| compound | space group | system | theory | remark | result | measured |
|---|---|---|---|---|---|---|
| B6RhSc2 | Pbam, No. 55 | - | DFT (r2SCAN) | - | optical absorption per unit volume of a small spherical particle in water between 400 and 700 nm 13 μm²/μm³; optical absorption per unit volume of a small spherical particle in water between 700 and 1350 nm 6.8 μm²/μm³ | - |
| C15 Ir2Y | - | - | DFT (r2SCAN) | metallic, and in good metals electrons carry most of the heat | electronic thermal conductivity κe at 300 K estimated using the Wiedemann-Franz law 10 W/(m K); B/G ratio 2.33; longitudinal sound velocity 4.78 km s⁻¹; speed of sound (transverse waves) 2.50 km s⁻¹; Debye velocity 2.80 km s⁻¹; TD 319 K; minimum lattice thermal conductivity 0.80 W/(m K) | - |
| Mg4Pt2Rh | R-3m, No. 166 | - | DFT (r2SCAN) | - | R(450 nm) 54 %; R(550 nm) 64 %; R(633 nm) 63 %; R(650 nm) 63 % | - |
| TaCo4Au | F-43m | - | DFT (r2SCAN) | - | dip position in the reflection spectrum 480 nm; reflectance at the dip 54 % | - |
| hexagonal NiSb (0001) deposited on benitoite-type BaTiSi3O9 (0001) | - | - | r²SCAN+rVV10 with HSE06 band edges | this method failed a lab check: a barrier's change between two metals on one substrate | n-type SBH 1.63 eV; p-type SBH 3.44 eV | - |
| Au2BaLa | Pmn2_1, No. 31 | - | DFT (r2SCAN) | - | G 15.8 GPa; elastic modulus (E) 42.6 GPa; Poisson coefficient 0.35; ρ 9.17 g/cc; inverse volume compressibility 48.4 GPa; universal anisotropy index (5G_V/GR + KV/KR − 6) 0.07 | - |
| GeIn2N4Zn | I-42m, No. 121 | - | HSE06 + spin-orbit coupling | - | intrinsic σ/τ along the a axis at 900 K 0.00064 ×10¹⁸ per Ω m s; ratio of c-axis electrical conductivity to relaxation time at 900 K without doping 0.00062 ×10¹⁸ per Ω m s | - |
| AuRhSr3 | P2_1/c, No. 14 | - | DFT (r2SCAN) | - | cell volume per atom 31.6 Å3/atom | - |
| H4N2O3W | P3_221, No. 154 | - | r²SCAN+U+rVV10 | - | cell volume per atom 8.8 Å3/atom | volume 8.96 Å³/atom (100 K, diffraction) |
| Ca5O4(OH)2 | P-3m1 | - | r²SCAN+rVV10 | - | electric field gradient (EFG) Vzz at hydrogen nuclei 4.65 ×10²¹ V/m²; η of the EFG at H 0.00; absolute value of eQV_zz/h at the hydrogen nucleus 0.321 MHz; frequency of the uppermost H NQR line 0.241 MHz | - |
| monoclinic zirconium dioxide | - | pair made of a Nb dopant on a Zr site and a Si dopant on a Zr site | PBE0 | some electrons of Nb_Zr–Si_Zr(-2) may be the host's own | charge-state transition level (-/2-) referenced to the VBM 5.17 eV; charge-state transition level (2-/3-) referenced to the VBM 5.42 eV | - |
| B9Ba3O18Y | P6_3/m, No. 176 | conduction electrons | r²SCAN + spin-orbit coupling | - | Seebeck coefficient S at T = 900 K and doping concentration 1e+18 cm⁻³ -547 μV K⁻¹; Seebeck coefficient S at T = 900 K and doping concentration 1e+19 cm⁻³ -350 μV K⁻¹; Seebeck coefficient S at T = 900 K and doping concentration 1e+20 cm⁻³ -161 μV K⁻¹ | - |
| Ag3InGa2Se6 | I-4 | (105) surface, ending in Se over Ga and Se, from the bulk band edges | r²SCAN+rVV10 | - | valence band maximum below the vacuum level 5.67 eV | - |
| YbBO3 (ytterbium borate) | R-3c, No. 167 | Si dopant on a B site, 1 in 8 | DFT (PBEsol) | - | substitution energy 2.00 eV | - |
| C4Hf3Ta | R-3m, No. 166 | - | DFT (r2SCAN) | - | optical absorption per unit volume of a small spherical particle in water between 400 and 700 nm 13 μm²/μm³; optical absorption per unit volume of a small spherical particle in water between 700 and 1350 nm 11 μm²/μm³ | - |
| F6PdZr | P-31c, No. 163 | - | DFT (r2SCAN) | - | √⟨u_c²⟩ of Pd at 298 K 0.093 angstrom; 298 K rms displacement ⟨u_⊥c²⟩^(1/2) of palladium atoms 0.101 angstrom; √⟨u_c²⟩ of Zr at 298 K 0.088 angstrom; 298 K rms displacement ⟨u_⊥c²⟩^(1/2) of zirconium atoms 0.098 angstrom; √⟨u_c²⟩ of F at 298 K 0.139 angstrom; 298 K rms displacement ⟨u_⊥c²⟩^(1/2) of fluorine atoms 0.133 angstrom | - |
| W5Si3 (pentatungsten trisilicide) | I4/mcm, No. 140 | - | DFT (r2SCAN) | - | G 136 GPa; elastic modulus (E) 353 GPa | - |
| CrNa2SbTe4 | P2/m, No. 10 | - | r²SCAN+rVV10 | - | electric field gradient (EFG) Vzz at chromium nuclei 0.56 ×10²¹ V/m²; η of the EFG at Cr 0.25; absolute value of eQV_zz/h at the chromium nucleus 2.02 MHz; frequency of the uppermost Cr NQR line 1.02 MHz; electric field gradient (EFG) Vzz at antimony nuclei 2.64 ×10²¹ V/m²; η of the EFG at Sb 0.17 | - |
| Ga2AlP2As | P-3m1 | at 3 GPa | DFT (PBEsol) | - | lowest zone-center optical phonon frequency (negative if imaginary) 81.22 cm⁻¹ | - |
| Hf3NZn3 | Fd-3m, No. 227 | at 300 K | DFT (r2SCAN) | metallic, and in good metals electrons carry most of the heat; the lattice part leaves out scattering by electrons, so may be too high | lattice heat conductivity 4.7 W/(m K); isotope-pure lattice thermal conductivity (LTC) 4.8 W/(m K); lattice thermal conductivity including grain-boundary scattering (100 nm grains) 3.1 W/(m K); lattice thermal diffusivity αL 1.9 mm²/s; volumetric specific heat at constant volume 2.49 MJ/(m³ K); mode-heat-capacity-weighted average anharmonic linewidth as a percentage of frequency 0.61 | - |
| PdRb2Se16 | P-4b2, No. 117 | - | r²SCAN+rVV10 | - | energy above the ground-state hull 0.0 meV per atom; E_coh 2.91 eV/atom; ρ 4.63 g/cc | - |
| AlPt2SbZr2 | I-42d, No. 122 | - | DFT (r2SCAN) | without LO-TO splitting | highest optical phonon frequency at Γ 307 cm⁻¹ | - |
| La3P4Sn | Pm-3m, No. 221 | - | SCAN | - | formation energy -1.24 eV/atom | - |
| CdHgSSe3Zn2 | Cm, No. 8 | -0.75% biaxial strain in the (001) plane | hybrid DFT (HSE06) | - | cell length a 13.66 angstrom; b-axis length 4.085 angstrom; unit-cell parameter c 7.251 angstrom; ρ 5.929 g/cc; mean distance to the closest neighbouring atom 2.467 angstrom; shortest center-to-vertex distance in the Zn coordination polyhedron 2.399 angstrom | - |
| Mg8Pd | I4/mmm, No. 139 | (101)-oriented surface, top layer half a plane of Mg2Pd, then 3 Mg | DFT (r2SCAN) | - | γ_surf 0.88 J/m2 | - |
| CsLiTe3U | Cmcm, No. 63 | - | r²SCAN+rVV10 | - | hole effective mass along [100] 0.60 m₀; c-axis hole mass mh,c 1.4 m₀; b-axis hole effective mass 4.2 m₀ | - |
| NaLiNpSe3 | P21/m | - | r²SCAN+rVV10 | - | nearest-neighbour Li–Se distance 2.68 angstrom; nearest-neighbour Np–Se distance 2.70 angstrom; nearest-neighbour Na–Se distance 2.90 angstrom | - |
| C18H12N4O4 | P-1 | - | r²SCAN+rVV10 | - | number of electrons in occupied 2p states per C atom 2.6; occupied C 2p band center relative to the valence band maximum -5.46 eV; number of electrons in occupied 1s states per H atom 0.7; occupied H 1s band center relative to the valence band maximum -5.67 eV; number of electrons in occupied 2p states per O atom 4.5; occupied O 2p band center relative to the valence band maximum -5.19 eV | - |
| BiCl6Mn | C2, No. 5 | - | r²SCAN+U+rVV10 | - | magnetic moment per atom 0.50 Bohr magnetons per atom | - |
| Au3RbTe2 | P-3m1, No. 164 | - | DFT (LDA) | - | calculated bandgap energy 1.55 eV | - |
| Hf2N | Pnnm | - | DFT (PBEsol) | - | electron-phonon coupling constant λ 0.388; electron mean free path at 300 K 5.896 nm | - |
| MnAsO4·H2O | C2/c, No. 15 | at 300 K | r²SCAN+U | - | median heat-carrier MFP 27 nm; κ-weighted median phonon speed 2.8 km s⁻¹; median relaxation time of heat-carrying phonons 8.8 ps | - |